Simulation summary

r²SCAN+rVV10 predicts that KDyCdTe3 [Cmcm] has a r2SCAN phonon thermal conductivity in the a direction at 300 K from Boltzmann transport theory of 1.49 W m-1 K-1, a b-axis κ_l at T = 300 K obtained by solving the BTE with the r²SCAN functional of 0.37 W m-1 K-1, a lattice thermal conductivity along the c axis at 300 K (BTE, r2SCAN) of 1.00 W m-1 K-1, a phonon mean free path at 50% cumulative lattice thermal conductivity at 300 K (BTE, r2SCAN) of 14.0 nm, a r2SCAN-BTE orientationally averaged lattice thermal conductivity at 300 K in the isotopically pure limit of 0.96 W m-1 K-1 and a Γ_4ph/Γ_total of heat-carrying phonons at 300 K (r2SCAN, BTE) of 13.7 %.
r²SCAN predicts that GdV2O4 [I4_1/amd, no. 141] (remark: without scattering by electrons or spins) has a r2SCAN phonon thermal conductivity in the a direction at 300 K from Boltzmann transport theory of 7.60 W m-1 K-1, a b-axis κ_l at T = 300 K obtained by solving the BTE with the r²SCAN functional of 7.60 W m-1 K-1, a lattice thermal conductivity along the c axis at 300 K (BTE, r2SCAN) of 6.03 W m-1 K-1, a r2SCAN-BTE orientationally averaged lattice thermal conductivity at 300 K in the isotopically pure limit of 7.12 W m-1 K-1 and a lattice thermal conductivity along the most conductive direction at 300 K (BTE, r2SCAN) of 7.60 W m-1 K-1.
r²SCAN gives BaPbHf2(BO3)4 [R32, no. 155] a r2SCAN phonon thermal conductivity in the a direction at 300 K from Boltzmann transport theory of 1.92 W m-1 K-1, a b-axis κ_l at T = 300 K obtained by solving the BTE with the r²SCAN functional of 1.92 W m-1 K-1, a lattice thermal conductivity along the c axis at 300 K (BTE, r2SCAN) of 1.61 W m-1 K-1, a phonon mean free path at 50% cumulative lattice thermal conductivity at 300 K (BTE, r2SCAN) of 7.4 nm, a r2SCAN-BTE orientationally averaged lattice thermal conductivity at 300 K in the isotopically pure limit of 1.84 W m-1 K-1 and a Γ_4ph/Γ_total of heat-carrying phonons at 300 K (r2SCAN, BTE) of 20.4 %.
r²SCAN+rVV10 gives Y2NpO6 [Immm, no. 71] (remark: without scattering by spins) a r2SCAN phonon thermal conductivity in the a direction at 300 K from Boltzmann transport theory of 9.87 W m-1 K-1, a b-axis κ_l at T = 300 K obtained by solving the BTE with the r²SCAN functional of 11.13 W m-1 K-1, a lattice thermal conductivity along the c axis at 300 K (BTE, r2SCAN) of 10.09 W m-1 K-1, a r2SCAN-BTE orientationally averaged lattice thermal conductivity at 300 K in the isotopically pure limit of 10.37 W m-1 K-1 and a lattice thermal conductivity along the most conductive direction at 300 K (BTE, r2SCAN) of 11.13 W m-1 K-1.
r²SCAN gives Cu2SnSe2S [Cmc2_1, no. 36] (remark: without scattering by electrons) a r2SCAN phonon thermal conductivity in the a direction at 300 K from Boltzmann transport theory of 5.21 W m-1 K-1, a b-axis κ_l at T = 300 K obtained by solving the BTE with the r²SCAN functional of 5.49 W m-1 K-1, a lattice thermal conductivity along the c axis at 300 K (BTE, r2SCAN) of 5.86 W m-1 K-1, a r2SCAN-BTE orientationally averaged lattice thermal conductivity at 300 K in the isotopically pure limit of 5.56 W m-1 K-1 and a lattice thermal conductivity along the most conductive direction at 300 K (BTE, r2SCAN) of 5.86 W m-1 K-1.
r²SCAN predicts that monoclinic AgO has a r2SCAN phonon thermal conductivity in the a direction at 300 K from Boltzmann transport theory of 6.72 W m-1 K-1, a b-axis κ_l at T = 300 K obtained by solving the BTE with the r²SCAN functional of 5.30 W m-1 K-1, a lattice thermal conductivity along the c axis at 300 K (BTE, r2SCAN) of 8.22 W m-1 K-1, a phonon mean free path at 50% cumulative lattice thermal conductivity at 300 K (BTE, r2SCAN) of 11.8 nm, a r2SCAN-BTE orientationally averaged lattice thermal conductivity at 300 K in the isotopically pure limit of 6.69 W m-1 K-1 and a Γ_4ph/Γ_total of heat-carrying phonons at 300 K (r2SCAN, BTE) of 13.9 %.
r²SCAN predicts that Ba3Fe2O6 [I4/mmm, no. 139] (remark: without scattering by spins) has a r2SCAN phonon thermal conductivity in the a direction at 300 K from Boltzmann transport theory of 5.04 W m-1 K-1, a b-axis κ_l at T = 300 K obtained by solving the BTE with the r²SCAN functional of 5.04 W m-1 K-1, a lattice thermal conductivity along the c axis at 300 K (BTE, r2SCAN) of 3.49 W m-1 K-1, a r2SCAN-BTE orientationally averaged lattice thermal conductivity at 300 K in the isotopically pure limit of 4.54 W m-1 K-1 and a lattice thermal conductivity along the most conductive direction at 300 K (BTE, r2SCAN) of 5.04 W m-1 K-1.
r²SCAN predicts that Cu3Se2S [Cmcm, no. 63] (remark: without scattering by electrons; metallic, and in good metals electrons carry most of the heat; the lattice part leaves out scattering by electrons, so may be too high) has a r2SCAN phonon thermal conductivity in the a direction at 300 K from Boltzmann transport theory of 3.20 W m-1 K-1, a b-axis κ_l at T = 300 K obtained by solving the BTE with the r²SCAN functional of 2.92 W m-1 K-1, a lattice thermal conductivity along the c axis at 300 K (BTE, r2SCAN) of 1.10 W m-1 K-1, a r2SCAN-BTE orientationally averaged lattice thermal conductivity at 300 K in the isotopically pure limit of 2.42 W m-1 K-1 and a lattice thermal conductivity along the most conductive direction at 300 K (BTE, r2SCAN) of 3.20 W m-1 K-1.
r²SCAN predicts that CuNb3O8 [P2_1/c, no. 14] has a r2SCAN phonon thermal conductivity in the a direction at 300 K from Boltzmann transport theory of 1.89 W m-1 K-1, a b-axis κ_l at T = 300 K obtained by solving the BTE with the r²SCAN functional of 2.44 W m-1 K-1, a lattice thermal conductivity along the c axis at 300 K (BTE, r2SCAN) of 1.67 W m-1 K-1, a phonon mean free path at 50% cumulative lattice thermal conductivity at 300 K (BTE, r2SCAN) of 15.1 nm, a r2SCAN-BTE orientationally averaged lattice thermal conductivity at 300 K in the isotopically pure limit of 1.96 W m-1 K-1 and a Γ_4ph/Γ_total of heat-carrying phonons at 300 K (r2SCAN, BTE) of 13.5 %.
r²SCAN gives AgCuCdGeSe4 [I-4, no. 82] a r2SCAN phonon thermal conductivity in the a direction at 300 K from Boltzmann transport theory of 1.31 W m-1 K-1, a b-axis κ_l at T = 300 K obtained by solving the BTE with the r²SCAN functional of 1.31 W m-1 K-1, a lattice thermal conductivity along the c axis at 300 K (BTE, r2SCAN) of 1.14 W m-1 K-1, a phonon mean free path at 50% cumulative lattice thermal conductivity at 300 K (BTE, r2SCAN) of 40.2 nm, a r2SCAN-BTE orientationally averaged lattice thermal conductivity at 300 K in the isotopically pure limit of 1.26 W m-1 K-1 and a Γ_4ph/Γ_total of heat-carrying phonons at 300 K (r2SCAN, BTE) of 26.0 %.
r²SCAN+rVV10 gives ZnAl4As4Se [R3m, no. 160] a r2SCAN phonon thermal conductivity in the a direction at 300 K from Boltzmann transport theory of 29.07 W m-1 K-1, a b-axis κ_l at T = 300 K obtained by solving the BTE with the r²SCAN functional of 29.07 W m-1 K-1, a lattice thermal conductivity along the c axis at 300 K (BTE, r2SCAN) of 14.81 W m-1 K-1, a phonon mean free path at 50% cumulative lattice thermal conductivity at 300 K (BTE, r2SCAN) of 114.7 nm, a r2SCAN-BTE orientationally averaged lattice thermal conductivity at 300 K in the isotopically pure limit of 24.78 W m-1 K-1 and a Γ_4ph/Γ_total of heat-carrying phonons at 300 K (r2SCAN, BTE) of 13.5 %.
r²SCAN+rVV10 gives CuAlTe2 [I-42d, no. 122] a r2SCAN phonon thermal conductivity in the a direction at 300 K from Boltzmann transport theory of 11.10 W m-1 K-1, a b-axis κ_l at T = 300 K obtained by solving the BTE with the r²SCAN functional of 11.10 W m-1 K-1, a lattice thermal conductivity along the c axis at 300 K (BTE, r2SCAN) of 10.69 W m-1 K-1, a phonon mean free path at 50% cumulative lattice thermal conductivity at 300 K (BTE, r2SCAN) of 200.0 nm, a r2SCAN-BTE orientationally averaged lattice thermal conductivity at 300 K in the isotopically pure limit of 11.23 W m-1 K-1 and a Γ_4ph/Γ_total of heat-carrying phonons at 300 K (r2SCAN, BTE) of 16.9 %. Experiment gives it a thermal conductivity of 0.032 W/(cm K) (chalcopyrite) and a thermal conductivity of 5.6 W/(m K) (300 K, less the electrons' part).
r²SCAN predicts that K4Zn7Sn6Sb10 [R3m, no. 160] has a r2SCAN phonon thermal conductivity in the a direction at 300 K from Boltzmann transport theory of 0.93 W m-1 K-1, a b-axis κ_l at T = 300 K obtained by solving the BTE with the r²SCAN functional of 0.93 W m-1 K-1, a lattice thermal conductivity along the c axis at 300 K (BTE, r2SCAN) of 0.94 W m-1 K-1, a phonon mean free path at 50% cumulative lattice thermal conductivity at 300 K (BTE, r2SCAN) of 45.9 nm, a r2SCAN-BTE orientationally averaged lattice thermal conductivity at 300 K in the isotopically pure limit of 0.94 W m-1 K-1 and a Γ_4ph/Γ_total of heat-carrying phonons at 300 K (r2SCAN, BTE) of 17.0 %.
r²SCAN gives ZnZrNb2O8 [P2, no. 3] a r2SCAN phonon thermal conductivity in the a direction at 300 K from Boltzmann transport theory of 3.40 W m-1 K-1, a b-axis κ_l at T = 300 K obtained by solving the BTE with the r²SCAN functional of 2.06 W m-1 K-1, a lattice thermal conductivity along the c axis at 300 K (BTE, r2SCAN) of 4.35 W m-1 K-1, a phonon mean free path at 50% cumulative lattice thermal conductivity at 300 K (BTE, r2SCAN) of 13.5 nm, a r2SCAN-BTE orientationally averaged lattice thermal conductivity at 300 K in the isotopically pure limit of 3.29 W m-1 K-1 and a Γ_4ph/Γ_total of heat-carrying phonons at 300 K (r2SCAN, BTE) of 9.2 %.
r²SCAN predicts that Cu3VTe4 [P-43m, no. 215] has a r2SCAN phonon thermal conductivity in the a direction at 300 K from Boltzmann transport theory of 6.37 W m-1 K-1, a b-axis κ_l at T = 300 K obtained by solving the BTE with the r²SCAN functional of 6.37 W m-1 K-1, a lattice thermal conductivity along the c axis at 300 K (BTE, r2SCAN) of 6.37 W m-1 K-1, a phonon mean free path at 50% cumulative lattice thermal conductivity at 300 K (BTE, r2SCAN) of 99.7 nm, a r2SCAN-BTE orientationally averaged lattice thermal conductivity at 300 K in the isotopically pure limit of 6.51 W m-1 K-1 and a Γ_4ph/Γ_total of heat-carrying phonons at 300 K (r2SCAN, BTE) of 11.9 %.
r²SCAN+rVV10 predicts that chalcopyrite ZnGeP2 has a r2SCAN phonon thermal conductivity in the a direction at 300 K from Boltzmann transport theory of 44.08 W m-1 K-1, a b-axis κ_l at T = 300 K obtained by solving the BTE with the r²SCAN functional of 44.08 W m-1 K-1, a lattice thermal conductivity along the c axis at 300 K (BTE, r2SCAN) of 42.47 W m-1 K-1, a phonon mean free path at 50% cumulative lattice thermal conductivity at 300 K (BTE, r2SCAN) of 495.5 nm, a r2SCAN-BTE orientationally averaged lattice thermal conductivity at 300 K in the isotopically pure limit of 47.72 W m-1 K-1 and a Γ_4ph/Γ_total of heat-carrying phonons at 300 K (r2SCAN, BTE) of 9.4 %. When it is measured, the thermal conductivity is 35 W/(m K) (in the basal plane, 300 K) and the thermal conductivity is 36 W/(m K) (chalcopyrite, single crystal, along c).